Calculated properties

| Formula | Symmetry | System | measured | Theory | Atomic volume [A^3/atom] |
|---|---|---|---|---|---|
| ZrRh2Ni | P4/mmm | - | - | SevenNet-l3i5 (machine-learned potential) | 15.0 |
| Cd2Se3Te2Zn3 | No. 160 | - | - | Stillinger-Weber (force field) | 26.8 |
| Ti3V2Mn3 | Immm | - | - | DFT-r2SCAN | 13.6 |
| Ce2Ge5Rh3 | No. 72 | - | - | DFT-r2SCAN | 18.4 |
| C15H12N2O2 | No. 9 | - | - | r2SCAN+rVV10 | 9.7 |
| PtPbSbO6 | P312 | - | - | MACE-MPA-0 (machine-learned potential) | 14.8 |
| C3Nb2P3Zr4 | No. 15 | - | - | DFT-r2SCAN | 15.0 |
| TiFeIrAl | F-43m | - | - | DFT-r2SCAN | 13.1 |
| α-caesium chloride | - | - | volume 34.84 Å³/atom (diffraction) | DFT-PBE | 37.2 |
| PuScSn6 | No. 123 | - | - | DFT-r2SCAN | 25.0 |
| chalcopyrite cadmium tin diphosphide | - | - | - | PET-OMAD-S (machine-learned potential) | 25.0 |
| VPO4·2H2O | No. 14 | - | - | r2SCAN+U | 9.4 |
| As4Ga5S5SbZn5 | No. 25 | - | - | DFT-r2SCAN | 21.7 |
| C2Sb2Ti3Zr | No. 156 | - | - | DFT-r2SCAN | 15.7 |
| Si8TiW3 | No. 47 | - | - | DFT-PBEsol | 13.5 |
| Fr2H2O4Si | No. 2 | - | - | DFT-r2SCAN | 17.1 |
| kesterite-type copper zinc tin sulfide | - | uniaxial strain ε = +2% along [001] | unstrained Cu2ZnSnS4 (I-4): volume 20.02 Å³/atom (293 K, diffraction) | DFT-HSE06 | 20.3 |
| Rh2Ta | No. 63 | - | - | PET-OMat-S (machine-learned potential) | 15.3 |
| CrCo2Os | Cmcm | - | - | DFT-r2SCAN | 11.9 |
| YSc4Ir5 | P4/mmm | - | - | PET-OMat-S (machine-learned potential) | 17.5 |
| O4SnZr | No. 47 | - | - | MACE-MPA-0+D3(BJ) (machine-learned potential) | 12.8 |
| AsB3InP3 | No. 8 | under an applied pressure of 4 GPa | - | DFT-PBEsol | 14.7 |
| Mg3Sc4Th | No. 123 | - | - | DFT-r2SCAN | 24.5 |
| CLaN2O2Y | No. 156 | under an applied pressure of 20 GPa | - | DFT-PBEsol | 13.1 |
| BeGeP2 | I-42d | - | - | HSE06+D3 | 16.8 |
| LaO6V3 | No. 12 | - | - | DFT-HSE06 | 12.8 |
| PbHg2S3 | Cc | - | - | DFT-PBEsol | 27.0 |
| AlCu6Sn | No. 187 | - | - | DFT-PBEsol | 12.9 |
| Cd2HgLaSi | No. 107 | - | - | PET-OMat-S (machine-learned potential) | 23.9 |
| MnCoGa2 | P4/mmm | - | MnCoGa2 (Fm-3m): volume 12.47 Å³/atom (diffraction) | DFT-r2SCAN | 12.8 |
| Al4As3Sb | No. 156 | - | - | DFT-PBEsol | 24.3 |
| DyInPt4 | No. 216 | - | - | DFT-r2SCAN | 18.1 |